Ce₂OsRhAs₂O₂ in P4̄m2 by r2SCAN meta-GGA => electrons per atom (filled shells, O 2p) 4.7, band centre from the Fermi level (filled shells, O 2p) -4.90 eV
HfPt2Au in I4/mmm, +1% biaxial strain in the (001) plane, other dimensions held by r2SCAN meta-GGA => lowest optical phonon at the zone centre (negative if imaginary) 103.2 cm⁻¹
CaGa₂As₂ in R3̄m by r²SCAN shifted to the HSE06 gap => calculated onset above band gap 0.48 eV, onset of direct absorption at 10 per μm 2.27 eV, direct absorption at 589 nm 6.9 per μm, efficiency of an ideal solar cell 0.5 μm thick by direct absorption 7.5 %
Sr₁₄Nb₆O₂₉ in P1, element: O by BSE on r²SCAN => depth of the O K edge's first peak under the conduction band by the Bethe-Salpeter equation 1.4 eV, linear dichroism of the O K edge 3.16 Mb
potassium oxide (K₂O) in I4₁/amd by a fit to the RPA's screening (on r²SCAN's bands) => inverse range of the screening 1.04 Å⁻¹
C₅H₈BrCuF₂NO₂ in P2₁/m by HSE06 hybrid DFT => calculated least direct gap 4.00 eV
NaHgNpBr6 in P312 by r²SCAN+U => energy above hull 80 meV/atom, density 5.41 g/cm³
Ba₃Au₂Bi₂ in C2/m by r²SCAN+rVV10 => states at Fermi level with spin-orbit coupling 0.45 per eV per atom
TiCu₃ in Pmmn by r2SCAN meta-GGA => mean phonon frequency (Ti) 222 cm-1, mean phonon frequency (Cu) 165 cm-1
L12 Pt₃Ga by r2SCAN meta-GGA => mean Bader basin volume (Pt) 16.5 Å³, mean Bader basin volume (Ga) 10.2 Å³
Cu₆TaNbS₈(110) in P4̄m2, terminated by half a layer of Cu over 4 S by r2SCAN meta-GGA => surface energy 0.50 J/m²
Zr₂FeZn in Fm3̄m by r2SCAN meta-GGA => energy of formation -0.15 eV per atom
AgCd₂InS₄ in Pmn2₁, temperature: 600, bands: hse06, carriers: holes, doping: 19 by strained cells' stresses (r²SCAN+rVV10) => longitudinal modulus, as AMSET was given it 82 GPa
Ruddlesden–Popper LiLaTiO₄ by r2SCAN meta-GGA => mean Bader basin volume (Li) 3.2 Å³, mean Bader basin volume (La) 17.4 Å³, mean Bader basin volume (Ti) 7.2 Å³, mean Bader basin volume (O) 14.5 Å³
TbFe₂Zn₂₀ in Fd3̄m by r2SCAN meta-GGA => energy of formation -0.11 eV per atom
C₇H₁₆F₃NO₃S in P1̄ by r²SCAN+rVV10 => elastic constant (C24) -0.7 GPa, elastic constant (C25) 0.1 GPa, elastic constant (C26) 0.2 GPa, elastic constant (C34) -0.1 GPa, elastic constant (C35) 0.7 GPa, elastic constant (C36) 0.3 GPa
HfZr₂O₃(213̄0) in P6̄2m by r2SCAN meta-GGA => surface energy 2.01 J/m²
BaCoPuO₅ in C2/c by r²SCAN+U => site moments (Co) 2.43 μB, site moments (Pu) 2.25 μB
tin antimonide (SnSb) in Pmma, (3,3) superlattice by PET-OMAD-S (machine-learned potential) => volume 27.5 Å³ per atom [observed: SnSb (Fm-3m): volume = 28.79 Å³/atom (diffraction)]
C₁₂H₁₆N₂OS in P1̄ by r²SCAN+rVV10 => energy above hull 125 meV/atom, cohesive energy 4.71 eV/atom, density 1.35 g/cm³
La₃MnAlS₇ in P6₃, Lu-for-La substitution (LuLa), 1 out of 6 by HSE06 hybrid DFT (remark: not the ground state) => lattice constant a 10.10 Å, lattice constant c 6.162 Å, mean distance from the doped site to its 11 nearest neighbours 3.133 Å, change in volume per atom -1.937 %
Cu₂InGaS₄ in I4̄, shear strain of +5.4% between the [001] and [110] directions by HISS => lowest optical phonon at the zone centre (negative if imaginary) 78.23 cm⁻¹
RbY(SeO₄)₂ in I4̄ by HSE06 hybrid DFT => calculated band gap 5.50 eV
Sr₂ZnSbP in Cmc2₁ by r²SCAN+rVV10 => electron density of states mass 1.1 m_e, effective density of conduction states at 300 K 2.9e+19 per cm³, distance to the next conduction band 0.77 eV, hole mass 0.25 m_e, hole density of states mass 0.34 m_e, effective density of valence states at 300 K 4.9e+18 per cm³